Re2FeSn3 (space group Cmmm) / r²SCAN (remark: doubtful) / volume per atom: 19.8 Å³ per atom
Er-V-Ga compound ErV2Ga4 (space group I4/mmm) / r²SCAN / volume per atom: 16.3 Å³ per atom [experiment: volume 16.22 Å³/atom (diffraction)]
magnesium gallium oxide (MgGa2O4) (space group Cmcm) / r²SCAN / volume per atom: 9.4 Å³ per atom
lanthanum copper aluminum oxide (La4CuAl3O12) (space group R-3) / r²SCAN / volume per atom: 11.1 Å³ per atom
Co-Ni-Pd compound CoNi4Pd3 (space group Cmmm) / PET-OMat-S (machine-learned potential) / volume per atom: 12.6 Å³ per atom
rubidium thallium indium selenide (RbTlIn2Se4) (space group P4/nbm) / r²SCAN+rVV10 / volume per atom: 28.7 Å³ per atom
GaSbS3 (space group Pnma) / optB86b-vdW / volume per atom: 22.6 Å³ per atom
CePm2PN5 (space group I4/mcm) / r²SCAN / volume per atom: 13.1 Å³ per atom
lanthanum niobium sulfide (LaNbS4) (space group P-1) / r²SCAN+rVV10 / volume per atom: 21.6 Å³ per atom
La-Mg-Ga compound La2MgGa (space group Cmcm) / r²SCAN / volume per atom: 27.9 Å³ per atom
Ga2BP3 (space group Cmc21) / r²SCAN / volume per atom: 16.9 Å³ per atom
TlInCuCl2Br2 (space group Cmmm) / PET-MAD-S 1.6 (machine-learned potential) / volume per atom: 26.5 Å³ per atom
magnesium lanthanum oxide (MgLa2O4) (space group Cmce) / GGA-PBEsol / volume per atom: 13.5 Å³ per atom
Cr-In-Ga compound Cr4InGa (space group P4/nmm) / r²SCAN (remark: doubtful: the cells may be in different spin or electronic states, so their differences needn't come from the stated change) / volume per atom: 14.1 Å³ per atom
Mn2PaO6 (space group I4/mmm) / r²SCAN+U / volume per atom: 10.7 Å³ per atom
Ba-Cu-In compound Ba4Cu3In (space group Pmm2) / r²SCAN / volume per atom: 34.3 Å³ per atom
SrInIO6 (space group P-31c) / r²SCAN / volume per atom: 14.7 Å³ per atom
C4H10O (space group P1) / r²SCAN+D3(BJ) / volume per atom: 7.2 Å³ per atom [experiment: volume 7.99 Å³/atom (110 K, diffraction)]
HfSi (space group F-43m) / HSEsol / volume per atom: 27.3 Å³ per atom [experiment: HfSi (Pnma): volume 16.97 Å³/atom (diffraction)]
gallium aluminum nitride (GaAl4N5) (space group I4/m), at 8 GPa / GGA-PBEsol / volume per atom: 8.3 Å³ per atom
A15 Nb3Ge, +0.75% uniaxial strain along [110] / r²SCAN+SOC / volume per atom: 17.1 Å³ per atom [experiment: unstrained Nb3Ge (Pm-3n): volume 17.25 Å³/atom (diffraction)]
BaxPb1−xTiO3 (x = 0.476) (space group P4mm), randomly substituted solid solution / r²SCAN / volume per atom: 13.0 Å³ per atom
LaMoSbO6 (space group P-1) / r²SCAN / volume per atom: 14.4 Å³ per atom
half-Heusler ScAuSn (space group F-43m), at 4 GPa / GGA-PBEsol / volume per atom: 21.2 Å³ per atom [experiment: ScAuSn (F-43m) at ambient pressure: volume 22.04 Å³/atom (diffraction)]
cubic Lu2O3 / vdW-DF-cx / volume per atom: 13.8 Å³ per atom [experiment: volume 14.04 Å³/atom (diffraction)]
Mg2SiO4 (space group Cmc21), at 5 GPa / PET-MAD-S 1.6 (machine-learned potential) / volume per atom: 8.4 Å³ per atom [experiment: Mg2SiO4 (Pnma) at ambient pressure: volume 10.33 Å³/atom (298 K, diffraction)]
titanium vanadium oxide (TiVO4) (space group Pmc21) / r²SCAN+rVV10 / volume per atom: 10.8 Å³ per atom
Sb5O7I (space group P-62c) / r²SCAN+rVV10 / volume per atom: 19.3 Å³ per atom [experiment: Sb5O7I (P21/c): volume 19.20 Å³/atom (diffraction)]
calcium platinum nitride (Ca4Pt2N) (space group I4/mmm) / r²SCAN / volume per atom: 22.7 Å³ per atom
Cr3Mn13Si6 (space group P4mm) / r²SCAN / volume per atom: 12.7 Å³ per atom
K2CaTiSe4 (space group P2/m) / HSE / volume per atom: 26.9 Å³ per atom
AgInGa4Te4Se4 (space group P-42m) / LDA / volume per atom: 27.4 Å³ per atom